r2SCAN+U gives manganese gold fluoride (MnAuF3) (P21/c, No. 14) a density of 7.61 g/cm³, an energy above competing phases of 37 meV/atom and a states at Fermi level of 0.09 per eV per atom. r²SCAN predicts that intermetallic Sr2CaSn6 (C2/m, No. 12) has an elastic constant (C44) of 17.5 GPa, an elastic constant (C55) of 9.8 GPa, an elastic constant (C66) of 13.3 GPa, an elastic constant (C15) of -3.4 GPa, an elastic constant (C25) of 3.9 GPa and an elastic constant (C35) of 8.1 GPa. r²SCAN gives zirconium nickel silicide (Zr3Ni4Si2) (P-62m, No. 189) a volume of 14.7 Å³/atom. GGA-PBEsol gives H4PbNCl3 (R3, No. 146) (at a pressure of 4 GPa) a lowest optical phonon at the zone centre (negative if imaginary) of 61.59 cm⁻¹, a mean electronic relative permittivity of 3.942, a long-wavelength refractive index (mean over directions) of 1.986 and a birefringence (extraordinary less ordinary index) of 0.113. r²SCAN gives Sr5ZnGa4 (P4/mmm) a mean Bader charge (Sr) of 1.27 e, a mean Bader charge (Zn) of -1.16 e and a mean Bader charge (Ga) of -1.29 e. r2SCAN+rVV10 predicts that Pt(001)/monoclinic tungsten trioxide-structured WO3(−101) has a spacing of 2.12 Å. r²SCAN gives intermetallic Ti6Ni5Pt (P-1, No. 2) a resistivity times mean free path along worst axis of 29.8 ×10⁻¹⁶ Ω m². r²SCAN gives LaPd2SbAs (P4/nmm, No. 129) a field gradient Vzz (La) of -2.67 ×10²¹ V/m², a field gradient's asymmetry (La) of 0.00, a quadrupole coupling size (La) of 13.3 MHz, a highest NQR line (La) of 2.85 MHz, a field gradient Vzz (Sb) of 3.03 ×10²¹ V/m² and a field gradient's asymmetry (Sb) of 0.00. As measured, K2CuNbS4 (Fddd) has a = 5.585, b = 13.132, c = 23.126 Å (diffraction, on the paper's own axes). revPBE predicts that potassium copper niobium sulfide (K2CuNbS4) (Fddd, No. 70) has a lattice constant a of 5.631 Å, a lattice constant b of 13.828 Å and a lattice constant c of 24.366 Å. r2SCAN+rVV10 predicts that Cs2PaIBr5 (I4mm, No. 107) has an energy above hull of 5 meV/atom, a cohesive energy of 3.80 eV/atom, a density of 4.82 g/cm³ and a formation energy with spin-orbit coupling of -1.878 eV/atom. r2SCAN with spin–orbit coupling predicts that zirconium platinum antimonide (Zr3Pt4Sb4) (I-42m, No. 121) (remark: The undoped crystal's own electrons and holes change the coefficient by 10 μV/K or more up to 10¹⁸ per cm³ at 900 K, and the second set's often at heavier doping and lower temperature too. Those values hang on the gap, and on giving electrons and holes the same relaxation time. HSE06 gives these bands a gap of 1.31 eV) has a undoped Seebeck coefficient (a, 600 K) of 205 μV/K, a undoped Seebeck coefficient (a, 900 K) of 74 μV/K, a undoped Seebeck coefficient (c, 600 K) of -153 μV/K and a undoped Seebeck coefficient (c, 900 K) of -141 μV/K. r2SCAN, harmonic predicts that double perovskite Ba2YSbO6 (Fm-3m, No. 225) has a top of the phonon spectrum by r2SCAN of 760 cm⁻¹, a lowest phonon among the waves that double the cell (negative if imaginary) by r2SCAN of 80 cm⁻¹, a ratio of the lowest phonon gap's upper edge to its lower (1 if there is no gap) by r2SCAN of 1.13 and a frequency of the octahedra's tilt by r2SCAN (negative if imaginary) of 25.9 cm⁻¹. G0W0@r2SCAN gives rhombohedral copper(I) ferrite a splitting of the conduction edge between the spins by G0W0 from r2SCAN of 0.00 eV and a splitting of the valence edge between the spins by G0W0 from r2SCAN of 0.00 eV. r2SCAN+rVV10 gives CsSb4O6Br (P6/mmm, No. 191) a nearest neighbours (Sb–O) of 1.97 Å, a nearest neighbours (Cs–O) of 3.36 Å and a nearest neighbours (Sb–Br) of 3.86 Å. r2SCAN shifted to the HSE06 gap gives intermetallic Cs2ZnPb (Cmcm, No. 63) a calculated onset above band gap of 0.27 eV, an onset of direct absorption at 10 per μm of 1.42 eV, a direct absorption at 589 nm of 52 per μm and an efficiency of an ideal solar cell 0.5 μm thick by direct absorption of 18.7 %. r2SCAN shifted to the HSE06 gap gives scandium indium oxide (Sc2In4O9) (P-3c1, No. 165) a refractive index at long wavelengths of 2.00, an electronic permittivity of 3.98, a refractive index at 589 nm of 2.04, a birefringence at long wavelengths of 0.053, a birefringence at 589 nm of 0.057 and a Abbe number of 32. As measured, LaGaO3 (Pnma) has a bulk modulus of 165 GPa (second-order Birch-Murnaghan fit to published V-P data). revTPSS predicts that orthorhombic lanthanum gallium oxide has a bulk modulus of 172 GPa. r2SCAN+U predicts that Mg11Ni2Mn7Ge10O40 (R-3m) has a net magnetic moment of 0.00 μB/atom. r²SCAN gives half-Heusler HfRuSb a colour CIELAB (L*) of 61, a colour CIELAB (a*) of 13, a colour CIELAB (b*) of -22 and a colour CIELAB (C*) of 26. r²SCAN predicts that intermetallic Mn6RuSn (P4/m, No. 83) has a shear modulus of 49 GPa and a Young's modulus of 126 GPa. r²SCAN predicts that SrGa4S7 (Pmn21) (at 600 K) has a lattice thermal conductivity of 0.62 W/(m K), an isotopically pure lattice thermal conductivity of 0.62 W/(m K), a lattice thermal conductivity in 100 nm grains of 0.57 W/(m K), a lattice thermal diffusivity of 0.36 mm²/s, an isochoric heat capacity of 1.73 MJ/(m³ K) and a heat capacity weighted anharmonic linewidth percent of frequency of 6.5. In the lab, CrPt3 (Pm-3m) shows an ordered moment of 2.88 μB (for Cr, polarized neutron diffraction). r²SCAN predicts that intermetallic CrPt3 (I4/mmm, No. 139) (parallel spin alignment) has a density of states within about 0.4 eV of the Fermi level of 1.066 states/eV per atom, a spin polarisation near the Fermi level of 46.59 % and a largest spin moment on one atom of 2.791 μB. r2SCAN+rVV10 with HSE06 band edges predicts that interstitial Cd in CdZnSe2 (I-42d) (in the growth that favours it most) (remark: further charges may be stable) has a formation energy with Fermi level at valence band top (charge +2) of -0.55 eV and a formation energy with Fermi level at valence band top (charge +1) of 1.14 eV. r2SCAN with HSE06 band edges predicts that N_O in Hf3GeO8 (P-43m, No. 215) (4e (0.2, 0.2, 0.2)) (remark: further charges may be stable) has an emission width at 300 K (electron capture at charge 0) of 0.68 eV.